With DFT-r2SCAN, we obtain for YZrRuIr [P4mm] a colour CIELAB (L*) of 73, a colour CIELAB (a*) of 5, a colour CIELAB (b*) of 6 and a colour CIELAB (C*) of 8.

Calculations on RbBeP [No. 62] with r²SCAN+rVV10 yield a gap slope with pressure of -38.2 meV/GPa, a computed gap slope with log volume of 1.10 eV, a computed least direct gap slope with log volume of -3.18 eV and a hydrostatic bulk modulus of 28.7 GPa.

Calculations on TiGeTe₆ [No. 12] with r²SCAN+SOC (remark: The undoped crystal's own electrons and holes change the coefficient by 10 μV/K or more up to 10¹⁹ per cm³ at 600 K and up to 10²⁰ at 900 K, and the second set's often at heavier doping and lower temperature too. Those values, of which some even have their sign reversed, hang on the gap, and on giving electrons and holes the same relaxation time. r2SCAN usually makes a gap too narrow. HSE06 gives these bands a gap of 0.48 eV) yield a undoped conductivity over relaxation time (best conducting, 300 K) of 0.0098 ×10¹⁸ per Ω m s, a undoped conductivity over relaxation time (best conducting, 600 K) of 0.64 ×10¹⁸ per Ω m s, a undoped conductivity over relaxation time (best conducting, 900 K) of 3.1 ×10¹⁸ per Ω m s, a undoped conductivity over relaxation time (second, 300 K) of 0.0086 ×10¹⁸ per Ω m s, a undoped conductivity over relaxation time (second, 600 K) of 0.64 ×10¹⁸ per Ω m s and a undoped conductivity over relaxation time (second, 900 K) of 2.9 ×10¹⁸ per Ω m s.

Calculations on Na₄GaRh₃S₈ [No. 166] with r²SCAN+SOC yield a r2SCAN gap with the coupling of 1.28 eV.

Calculations on RaCu2O2 [I41/amd] with DFT-r2SCAN yield a mean Bader charge (Ra) of 1.55 e, a mean Bader charge (Cu) of 0.50 e and a mean Bader charge (O) of -1.28 e.

Calculations on Sr₂(SO₃)(SO₄) [No. 8] with DFT-r2SCAN yield an elastic constant (C44) of 38.4 GPa, an elastic constant (C55) of 29.7 GPa, an elastic constant (C66) of 7.4 GPa, an elastic constant (C15) of 3.7 GPa, an elastic constant (C25) of 14.3 GPa and an elastic constant (C35) of 8.4 GPa.

With r²SCAN+rVV10 with HSE06 band edges, we obtain for an Y dopant on a Cd site in AgCd₂InSe₄ [No. 121] (optimal growth conditions for forming the defect) a formation energy with Fermi level at valence band top (charge +1) of 0.28 eV and a formation energy with Fermi level at valence band top (charge 0) of 1.47 eV.

With r²SCAN+rVV10, we obtain for TiW2O8 [C2/m] a lattice thermal conductivity in its best direction at 300 K by the Boltzmann equation in r2SCAN of 5.17 W/(m K).

With r²SCAN+rVV10 shifted to the HSE06 gap, we obtain for C₁₄H₁₀Cl₂O₂ [No. 2] an onset of direct absorption at 1 per μm of 4.51 eV, a computed onset above band gap of 0.02 eV, an onset of direct absorption at 10 per μm of 4.75 eV, a direct absorption at 589 nm of 0.00 per μm and an efficiency of an ideal solar cell 0.5 μm thick by direct absorption of 0.0 %.

With DFT-r2SCAN, we obtain for La₂Ir₄InAs₃ [No. 115] an interband ε2 (0.5 eV) of 22, an interband ε2 (0.75 eV) of 20, an interband ε2 (1 eV) of 29, an interband ε2 (1.25 eV) of 24, an interband ε2 (1.5 eV) of 16 and an interband ε2 (2 eV) of 17.

With PET-MAD-S 1.6 (machine-learned potential), we obtain for B19 MoPt (uniaxial strain ε = +0.5% along [001]) an energy relative to the unstrained cell of 0.462 meV/atom and a uniaxial stress, positive in tension of 1.949 GPa.

Measurements on CoPt3 (Pm-3m) find an ordered moment of 1.64 μB (for Co, polarized neutron diffraction). Calculations on CoPt3 [P4/mmm] with rSCAN yield an elastic constant C12 of 127.7 GPa, an elastic constant C13 of 192.1 GPa, an elastic constant C33 of 330.4 GPa, an elastic constant C44 of 100.4 GPa, a largest spin moment on one atom of 2.210 μB and a Poisson's ratio (Hill average) of 0.332.

With DFT-r2SCAN, we obtain for the (110) facet of PtAlSi [No. 216] (outermost layer a half layer of PtAlSi, subsurface PtAlSi) an outer atoms move out from slab middle (Pt) of -0.21 Å, an outer atoms move out from slab middle (Al) of -0.29 Å and an outer atoms move out from slab middle (Si) of -0.20 Å.

With r²SCAN+rVV10 with HSE06 band edges, we obtain for antisite Te on the Hg sublattice in HgCd₃Te₄ [No. 115] (remark: further charges may be stable) a zero phonon line (electron capture at charge +1) of 0.77 eV, a relaxation energy (electron capture at charge +1) of 0.44 eV, a mean phonon energy (electron capture at charge +1) of 13 meV, a lower bound on the Huang Rhys factor (electron capture at charge +1) of 34.5 and a classical barrier to nonradiative capture (electron capture at charge +1) of 0.06 eV.

Calculations on Co2PaOsO8 [Cmmm] with r²SCAN+U yield a mean Bader charge (Co) of 1.50 e, a mean Bader charge (Pa) of 2.98 e, a mean Bader charge (Os) of 2.70 e and a mean Bader charge (O) of -1.09 e.

Calculations on Cs4Ac3BiS8 [R-3m] with DFT-HSE06 yield a computed band gap with spin-orbit coupling of 2.81 eV.

With DFT-r2SCAN, we obtain for Cu₆TaVS₈ [No. 115] an isochoric specific heat at 298 K of 0.410 J/(g K).

Calculations on an O-site vacancy in cubic barium tin oxide [No. 221] with r²SCAN with HSE06 band edges (remark: further charges may be stable) yield a zero phonon line (hole capture at charge +1) of 2.32 eV, a relaxation energy (hole capture at charge +1) of 0.78 eV, a mean phonon energy (hole capture at charge +1) of 50 meV, a lower bound on the Huang Rhys factor (hole capture at charge +1) of 15.4, a classical barrier to nonradiative capture (hole capture at charge +1) of 0.76 eV and an emission peak if radiative (hole capture at charge +1) of 1.54 eV.

Calculations on the (110) facet of chalcopyrite zinc germanium diarsenide with DFT-r2SCAN yield a surface energy of 0.71 J/m2.

Calculations on BaPdO₃ [No. 194] with PBEsol+DMFT yield a largest lasting moment of a d shell in the paramagnet of 0.042 μB and a largest instantaneous moment of a d shell of 1.105 μB.

With DFT-r2SCAN, we obtain for Co₂CrAl [No. 225] a site moments (Co) of 0.90 μB, a site moments (Cr) of 1.54 μB and a site moments (Al) of -0.09 μB.

With r²SCAN+SOC, we obtain for TbAuGe [P63mc] (remark: The undoped crystal's own electrons and holes change the coefficient by 10 μV/K or more up to 10²⁰ per cm³ at 300 K, up to 10²⁰ at 600 K and up to 10²⁰ at 900 K, and the second set's often at heavier doping and lower temperature too. Those values, of which some even have their sign reversed, hang on the overlap, and on giving electrons and holes the same relaxation time. r2SCAN can close a real gap. In the DFT code and without spin-orbit coupling, HSE06 gives these bands no gap) a undoped Seebeck coefficient (300 K) of -32 μV/K, a undoped Seebeck coefficient (600 K) of -24 μV/K and a undoped Seebeck coefficient (900 K) of -13 μV/K.

With r²SCAN+SOC, we obtain for SrFeNiAs₂ [No. 119] an orbital moments (spins along c, Ni) of 0.001 μB.

With r²SCAN+rVV10, we obtain for the (0001) facet of 1T-titanium(IV) sulfide (outermost layer S, subsurface Ti, from the bulk band edges) a surface ionization energy of 6.09 eV.

Experiment gives TiAl3 (I4/mmm) a linear thermal expansion coefficient of 13.5 10⁻⁶/K. With DFT-r2SCAN, we obtain for D022 titanium trialuminide [No. 139] a mean linear thermal expansion (100 K) of 4.3 ppm/K, a mean linear thermal expansion (200 K) of 8.7 ppm/K, a mean linear thermal expansion (300 K) of 10.3 ppm/K, a mean linear thermal expansion (400 K) of 10.9 ppm/K, a mean linear thermal expansion (500 K) of 11.3 ppm/K and a mean linear thermal expansion (700 K) of 11.6 ppm/K.

With DFT-r2SCAN, we obtain for TiAgAu [No. 129] an interband ε2 (0.5 eV) of 46, an interband ε2 (0.75 eV) of 38, an interband ε2 (1 eV) of 37, an interband ε2 (1.25 eV) of 32, an interband ε2 (1.5 eV) of 37 and an interband ε2 (2 eV) of 21.

Calculations on VCoIr [No. 11] with DFT-r2SCAN yield a largest atomic moment of 1.69 μB, a magnetisation of 0.21 T and a size of the spin polarisation at Fermi level of 37 %.

With DFT (LDA), we obtain for the (100) facet of CaRuIrSi₂ [No. 119] (film thickness 8.2 Å) (remark: doubtful: it includes the strain energy of another functional's geometry) a surface energy of 2.23 J/m2.

Calculations on C₁₄H₁₈N₄O₂S₂Si [No. 5] with r²SCAN+rVV10 yield an electron mass (along b) of 1.7 m_e, an electron mass (at 4° from c) of 2.6 m_e and an electron mass (at 4° from the normal to the bc plane) of 25 m_e.

With r²SCAN+rVV10, we obtain for SbO₂H₅Cl₆ [No. 15] a gap slope with pressure of -78.7 meV/GPa, a computed gap slope with log volume of 1.04 eV, a computed least direct gap slope with log volume of 1.04 eV and a hydrostatic bulk modulus of 13.2 GPa.

When Co2FeGe (Fm-3m) is measured, the net moment is 1.44 μB/atom. Calculations on Heusler Co₂FeGe [No. 225] with DFT-r2SCAN yield a magnetic moment of 1.50 μB/atom.

With r²SCAN+U, we obtain for alpha-quartz-type beryllium difluoride a share of the heat-carrying phonons' scattering that is by four-phonon collisions at 300 K by the Boltzmann equation in r2SCAN+U of 30.0 %.